## double perovskite Ba$_2$MgWO$_6$
r²SCAN shifted to the HSE06 gap results
refractive index at long wavelengths: 2.09
electronic permittivity: 4.35
refractive index at 589 nm: 2.14
Abbe number: 27
onset of direct absorption at 1 per μm: 4.65 eV
computed onset above band gap: 0.31 eV

## C$_8$H$_4$K$_2$O$_4$ (space group #14), electrons as charge carriers
r²SCAN+SOC results
remark: The electrons are so heavy that they may hop rather than move in bands, which the calculation assumes
highest power factor over relaxation time (300 K): 3.6 ×10¹⁰ W/(m K² s)
highest power factor over relaxation time (600 K): 3.4 ×10¹⁰ W/(m K² s)
highest power factor over relaxation time (900 K): 2.6 ×10¹⁰ W/(m K² s)

## RhNiCuAl (space group #47)
revTPSS results
density of states within about 0.2 eV of the Fermi level: 0.436 states/eV per atom
mean Fermi velocity: 3.366 10⁵ m/s

## MnSi$_2$ (space group #123), (100) surface, terminated by a half-occupied layer of Si over Mn
r2SCAN meta-GGA results
surface energy: 1.90 J/m2

## TiNiSi$_4$ (space group #166), +1.5% [11$\bar{2}$0] uniaxial strain
DFT-LDA results
density of states within about 0.2 eV of the Fermi level: 0.362 states/eV per atom
energy relative to the unstrained cell: 1.702 meV/atom
uniaxial stress, positive in tension: 2.536 GPa

## Mn3Sn(PO4)6 (space group P1)
r²SCAN+U results
shear modulus: 50.7 GPa
Young's modulus: 121 GPa
Poisson ratio: 0.20
density: 3.36 g/cm³
hydrostatic bulk modulus: 66.4 GPa
universal anisotropy index: 0.78

## PbSi$_3$CGe$_3$ (space group #25)
HLE17 results
remark: doubtful: the gap is so narrow that the bands may be crossed or inverted
computed smallest direct gap: 0.130 eV

## MgP$_2$ (space group #98), carriers: holes, per-atom: 0.1
r2SCAN meta-GGA results
logarithmic mean energy of the phonons that couple with 0.1 holes per atom in r2SCAN: 17.6 meV

## SrBi$_2$SnS$_6$ (space group #146)
r²SCAN+rVV10 results
remark: without LO-TO splitting
top optical phonon: 307 cm-1

## ScCo2Sn (space group Fm-3m), +3% biaxial strain in the (001) plane
HSE06 hybrid DFT results
remark: doubtful
lowest optical phonon at the zone centre (negative if imaginary): 139.2 cm⁻¹

## LaY$_5$Sc$_2$O$_{12}$ (space group #1)
HSE06 hybrid DFT results
energy of formation: -3.71 eV/atom

## Cr$_2$Pt$_5$Al (space group #55)
r2SCAN meta-GGA results
volume: 14.7 Å³/atom

## Cu$_2$AsPS$_2$ (space group #144)
r2SCAN meta-GGA results
computed least direct gap: 0.87 eV

## W$_3$SnS$_6$Se$_2$ (space group #156)
HSE06+D3(BJ) results
volume: 18.3 Å³/atom

## C20H12Cl4N2O2 (space group P-1)
r²SCAN+rVV10 results
volume: 11.4 Å³/atom
measured: volume = 12.06 Å³/atom (174 K, diffraction)

## Ba2SrTc2N6 (space group C2/m)
r²SCAN+SOC results
r2SCAN gap with the coupling: 1.80 eV